r²SCAN run on Mg2Ni3Ge2 (magnesium nickel germanide) in R3m finished: energy above hull = 63 meV/atom, cohesive energy = 3.89 eV/atom, states at Fermi level = 0.50 per eV per atom, unenhanced Sommerfeld coefficient = 8.26 mJ/(mol K²), density = 6.33 g/cm³
r²SCAN run on Ba7Al4Ge9 (barium aluminum germanide) in Fmm2 finished: energy above hull = 2 meV/atom, cohesive energy = 3.80 eV/atom, states at Fermi level = 0.37 per eV per atom, unenhanced Sommerfeld coefficient = 17.2 mJ/(mol K²), density = 4.91 g/cm³
r²SCAN run on Ca-Ni-Sn compound Ca3Ni8Sn in R3m finished: energy above hull = 93 meV/atom, cohesive energy = 4.03 eV/atom, states at Fermi level = 0.72 per eV per atom, unenhanced Sommerfeld coefficient = 20.4 mJ/(mol K²), density = 6.72 g/cm³, formation energy with spin-orbit coupling = -0.138 eV/atom
r²SCAN run on Y3Ni2 in R-3 finished: energy above hull = 29 meV/atom, cohesive energy = 4.61 eV/atom, states at Fermi level = 1.07 per eV per atom, unenhanced Sommerfeld coefficient = 12.65 mJ/(mol K²), density = 5.66 g/cm³; vs expt.: Y3Ni2 (P41212): density 5.52 g/cm³ (X-ray density, X-ray diffraction)
r²SCAN run on Ni-Cu-Al compound NiCuAl in Pnma finished: energy above hull = 82 meV/atom, cohesive energy = 4.42 eV/atom, states at Fermi level = 0.31 per eV per atom, unenhanced Sommerfeld coefficient = 2.19 mJ/(mol K²), density = 7.03 g/cm³
r²SCAN run on SrCo2As2 (strontium cobalt arsenide) in I4/mmm finished: energy above hull = 0.0 meV/atom, cohesive energy = 4.01 eV/atom, states at Fermi level = 0.51 per eV per atom, unenhanced Sommerfeld coefficient = 6.05 mJ/(mol K²), density = 6.47 g/cm³
r²SCAN run on LaFe2Ge2 (lanthanum iron germanide) in I4/mmm finished: energy above hull = 43 meV/atom, cohesive energy = 4.64 eV/atom, states at Fermi level = 0.55 per eV per atom, unenhanced Sommerfeld coefficient = 6.50 mJ/(mol K²), density = 7.18 g/cm³; vs expt.: Sommerfeld coefficient 36 mJ/(mol K²) (from the heat capacity)
r²SCAN+rVV10 run on Y6RuSb2 (yttrium ruthenium antimonide) in P-62m finished: energy above hull = 8 meV/atom, cohesive energy = 5.04 eV/atom, states at Fermi level = 0.54 per eV per atom, unenhanced Sommerfeld coefficient = 11.52 mJ/(mol K²), density = 5.99 g/cm³, formation energy with spin-orbit coupling = -0.782 eV/atom
r²SCAN run on HfNiP in P63/mmc finished: energy above hull = 0.0 meV/atom, cohesive energy = 5.96 eV/atom, states at Fermi level = 0.50 per eV per atom, unenhanced Sommerfeld coefficient = 3.57 mJ/(mol K²), density = 10.35 g/cm³, formation energy with spin-orbit coupling = -1.156 eV/atom
r²SCAN run on La-Mg-Zn compound LaMg6Zn4 in P-6m2 finished: energy above hull = 13 meV/atom, cohesive energy = 2.01 eV/atom, states at Fermi level = 0.26 per eV per atom, unenhanced Sommerfeld coefficient = 6.8 mJ/(mol K²), density = 4.02 g/cm³
r²SCAN run on Rh6B2P in C2/m finished: energy above hull = 72 meV/atom, cohesive energy = 5.80 eV/atom, states at Fermi level = 0.37 per eV per atom, unenhanced Sommerfeld coefficient = 7.92 mJ/(mol K²), density = 9.72 g/cm³
r²SCAN+rVV10 run on AgTe3 in I4/mmm finished: energy above hull = 38 meV/atom, cohesive energy = 2.66 eV/atom, states at Fermi level = 0.41 per eV per atom, unenhanced Sommerfeld coefficient = 3.88 mJ/(mol K²), density = 7.21 g/cm³, formation energy with spin-orbit coupling = 0.011 eV/atom
r²SCAN run on Sc2CrAlC (scandium chromium aluminum carbide) in P4/mmm finished: energy above hull = 72 meV/atom, cohesive energy = 5.01 eV/atom, states at Fermi level = 0.28 per eV per atom, unenhanced Sommerfeld coefficient = 3.25 mJ/(mol K²), density = 3.73 g/cm³
r²SCAN run on Hf2TiFe2Pd2As4 in Pm finished: energy above hull = 37 meV/atom, cohesive energy = 4.92 eV/atom, states at Fermi level = 0.17 per eV per atom, unenhanced Sommerfeld coefficient = 4.4 mJ/(mol K²), density = 9.25 g/cm³, formation energy with spin-orbit coupling = -0.696 eV/atom
r²SCAN run on La3Rh2Cu2Si4 in Immm finished: energy above hull = 0.0 meV/atom, cohesive energy = 5.35 eV/atom, states at Fermi level = 0.54 per eV per atom, unenhanced Sommerfeld coefficient = 14.0 mJ/(mol K²), density = 6.70 g/cm³
r²SCAN run on Co3RhSb4 (cobalt rhodium antimonide) in P2/m finished: energy above hull = 106 meV/atom, cohesive energy = 3.86 eV/atom, states at Fermi level = 0.49 per eV per atom, unenhanced Sommerfeld coefficient = 9.28 mJ/(mol K²), density = 9.14 g/cm³, formation energy with spin-orbit coupling = -0.133 eV/atom
r²SCAN+rVV10 run on Cs2Rb3BaCl6 in C2/m finished: energy above hull = 82 meV/atom, cohesive energy = 3.40 eV/atom, states at Fermi level = 0.35 per eV per atom, unenhanced Sommerfeld coefficient = 9.8 mJ/(mol K²), density = 3.31 g/cm³
r²SCAN run on Ni5Si3 (nickel silicide) in I4cm finished: energy above hull = 53 meV/atom, cohesive energy = 5.12 eV/atom, states at Fermi level = 0.28 per eV per atom, unenhanced Sommerfeld coefficient = 5.28 mJ/(mol K²), density = 6.93 g/cm³
r²SCAN run on Ag5TeO5 in C2/m finished: energy above hull = 62 meV/atom, cohesive energy = 3.24 eV/atom, states at Fermi level = 0.07 per eV per atom, unenhanced Sommerfeld coefficient = 1.9 mJ/(mol K²), density = 7.59 g/cm³, formation energy with spin-orbit coupling = -0.434 eV/atom
r²SCAN run on L12 CoNi3 finished: energy above hull = 29 meV/atom, cohesive energy = 4.66 eV/atom, states at Fermi level = 1.27 per eV per atom, unenhanced Sommerfeld coefficient = 11.96 mJ/(mol K²), density = 9.16 g/cm³
r²SCAN run on Ru-Rh-Pt compound RuRh2Pt9 in P4/mmm finished: energy above hull = 24 meV/atom, cohesive energy = 5.69 eV/atom, states at Fermi level = 1.50 per eV per atom, unenhanced Sommerfeld coefficient = 42.4 mJ/(mol K²), density = 19.09 g/cm³, formation energy with spin-orbit coupling = -0.001 eV/atom
r²SCAN run on Mg2As (magnesium arsenide) in I4/mmm finished: energy above hull = 127 meV/atom, cohesive energy = 2.63 eV/atom, states at Fermi level = 0.16 per eV per atom, unenhanced Sommerfeld coefficient = 1.14 mJ/(mol K²), density = 3.49 g/cm³
r²SCAN run on Sc-Zn-Al compound Sc3Zn9Al2 in Immm finished: energy above hull = 10 meV/atom, cohesive energy = 2.66 eV/atom, states at Fermi level = 0.36 per eV per atom, unenhanced Sommerfeld coefficient = 12.0 mJ/(mol K²), density = 5.68 g/cm³
r²SCAN run on CrPd2Au in P4/mmm finished: energy above hull = 0.0 meV/atom, cohesive energy = 3.97 eV/atom, states at Fermi level = 0.67 per eV per atom, unenhanced Sommerfeld coefficient = 6.28 mJ/(mol K²), density = 12.38 g/cm³, formation energy with spin-orbit coupling = -0.198 eV/atom
r²SCAN run on Mn-Ru-Ir compound MnRu3Ir12 in P4/mmm finished: energy above hull = 4 meV/atom, cohesive energy = 6.82 eV/atom, states at Fermi level = 0.86 per eV per atom, unenhanced Sommerfeld coefficient = 32.5 mJ/(mol K²), density = 19.73 g/cm³, formation energy with spin-orbit coupling = -0.097 eV/atom
r²SCAN run on Zr3CoNiRhAl3 in P-6 finished: energy above hull = 2 meV/atom, cohesive energy = 5.45 eV/atom, states at Fermi level = 0.51 per eV per atom, unenhanced Sommerfeld coefficient = 10.71 mJ/(mol K²), density = 6.54 g/cm³
r²SCAN run on Ru-Mn-Al compound Ru2MnAl in Fm-3m finished: energy above hull = 0.0 meV/atom, cohesive energy = 5.34 eV/atom, states at Fermi level = 0.41 per eV per atom, unenhanced Sommerfeld coefficient = 3.84 mJ/(mol K²), density = 8.97 g/cm³
r²SCAN+rVV10 run on Rb3Pu2HfTe6 (rubidium plutonium hafnium telluride) in C2/m finished: energy above hull = 6 meV/atom, cohesive energy = 3.96 eV/atom, states at Fermi level = 0.70 per eV per atom, unenhanced Sommerfeld coefficient = 19.7 mJ/(mol K²), density = 6.35 g/cm³, formation energy with spin-orbit coupling = -1.296 eV/atom
r²SCAN run on Mn2Pd8S in P4/mmm finished: energy above hull = 1 meV/atom, cohesive energy = 4.20 eV/atom, states at Fermi level = 0.44 per eV per atom, unenhanced Sommerfeld coefficient = 11.6 mJ/(mol K²), density = 9.98 g/cm³
r²SCAN run on Ba-Pt-Zn compound Ba2PtZn2 in C2/m finished: energy above hull = 32 meV/atom, cohesive energy = 3.05 eV/atom, states at Fermi level = 0.56 per eV per atom, unenhanced Sommerfeld coefficient = 6.55 mJ/(mol K²), density = 6.68 g/cm³, formation energy with spin-orbit coupling = -0.496 eV/atom
r²SCAN run on Y5Pb3 in P63/mcm finished: energy above hull = 0.0 meV/atom, cohesive energy = 4.38 eV/atom, states at Fermi level = 0.50 per eV per atom, unenhanced Sommerfeld coefficient = 9.44 mJ/(mol K²), density = 7.52 g/cm³, formation energy with spin-orbit coupling = -0.760 eV/atom; vs expt.: formation enthalpy -518.4 kJ/mol (high-temperature direct synthesis calorimetry)
r²SCAN run on Sr-Ni compound Sr2Ni3 in Cmce finished: energy above hull = 92 meV/atom, cohesive energy = 3.47 eV/atom, states at Fermi level = 0.51 per eV per atom, unenhanced Sommerfeld coefficient = 6.05 mJ/(mol K²), density = 5.82 g/cm³